[r²SCAN] indium monoantimonide-IV (Cmcm): electron phonon coupling lambda = 0.92, three lowest branches share of lambda = 23 %, superconducting temperature = 4.0 K, superconducting temperature anisotropic = 4.0 K, superconducting temperature by McMillan's formula = 4.2 K, superconducting temperature by Allen and Dynes formula = 4.4 K [experiment: InSb (like A5): superconducting temperature 4.8 K (metastable, quenched from 170 kbar into liquid N2)]
[r²SCAN] Nb2CAs MAX phase: electron phonon coupling lambda = 0.44, three lowest branches share of lambda = 18 %, superconducting temperature = 1.0 K, superconducting temperature anisotropic = 1.0 K, superconducting temperature by McMillan's formula = 1.2 K, superconducting temperature by Allen and Dynes formula = 1.2 K [experiment: superconducting temperature 2 K (roughly)]
[r²SCAN] ScTi2N3 (Immm): electron phonon coupling lambda = 0.55, three lowest branches share of lambda = 37 %, superconducting temperature = 4.3 K, superconducting temperature anisotropic = 4.7 K, superconducting temperature by McMillan's formula = 4.9 K, superconducting temperature by Allen and Dynes formula = 5.0 K
[r²SCAN] PdSbSe (P213): electron phonon coupling lambda = 0.43, three lowest branches share of lambda = 12 %, superconducting temperature = 0.41 K, superconducting temperature anisotropic = 0.55 K, superconducting temperature by McMillan's formula = 0.48 K, superconducting temperature by Allen and Dynes formula = 0.48 K [experiment: PdSbSe (pyrite type, Pa-3): superconducting temperature 1 K]
[r²SCAN] Heusler LuCu2In (Fm-3m): electron phonon coupling lambda = 0.32, three lowest branches share of lambda = 48 %, superconducting temperature = 0.00 K, superconducting temperature anisotropic = 0.00 K, Sommerfeld coefficient with phonon enhancement = 4.3 mJ/(K² mol of formula units), states of both spins at Fermi level = 0.35 per eV per atom
[r²SCAN] L12 Mg3In (Pm-3m): electron phonon coupling lambda = 0.37, three lowest branches share of lambda = 52 %, superconducting temperature = 0.13 K, superconducting temperature anisotropic = 0.14 K, superconducting temperature by McMillan's formula = 0.16 K, superconducting temperature by Allen and Dynes formula = 0.16 K [experiment: superconducting temperature 2.2 K (AuCu3 type)]
[GGA-PBEsol] FeNi5 (Cmmm): electron phonon coupling lambda (carriers by spin, minority) = 0.24, transport electron phonon coupling (carriers by spin, minority) = 0.26
[r²SCAN] Y2AsS (R-3m): electron phonon coupling lambda = 0.31, three lowest branches share of lambda = 21 %, superconducting temperature = 0.00 K, superconducting temperature anisotropic = 0.00 K, Sommerfeld coefficient with phonon enhancement = 3.7 mJ/(K² mol of formula units), states of both spins at Fermi level = 0.30 per eV per atom
[PBEsol with spin–orbit coupling] Sr3Ta4O12 (Im-3): electron phonon coupling lambda = 0.21, three lowest branches share of lambda = 8 %, superconducting temperature = 0.00 K, superconducting temperature anisotropic = 0.00 K, Sommerfeld coefficient with phonon enhancement = 9.7 mJ/(K² mol of formula units), states of both spins at Fermi level = 0.18 per eV per atom
[r²SCAN] Ti4NiZn (P4/mmm): electron phonon coupling lambda = 0.44, three lowest branches share of lambda = 40 %, superconducting temperature = 0.58 K, superconducting temperature anisotropic = 0.66 K, superconducting temperature by McMillan's formula = 0.68 K, superconducting temperature by Allen and Dynes formula = 0.69 K
[r²SCAN] SrPt3P (P4/nmm): electron phonon coupling lambda = 4.08, three lowest branches share of lambda = 87 %, superconducting temperature = 11 K, superconducting temperature anisotropic = 12 K, superconducting temperature by McMillan's formula = 7.9 K, superconducting temperature by Allen and Dynes formula = 13 K [experiment: superconducting temperature 8.4 K (antiperovskite-based tetragonal)]
[r²SCAN] B2 ScRu (Pm-3m): electron phonon coupling lambda = 0.36, three lowest branches share of lambda = 68 %, superconducting temperature = 0.15 K, superconducting temperature anisotropic = 0.24 K, superconducting temperature by McMillan's formula = 0.17 K, superconducting temperature by Allen and Dynes formula = 0.17 K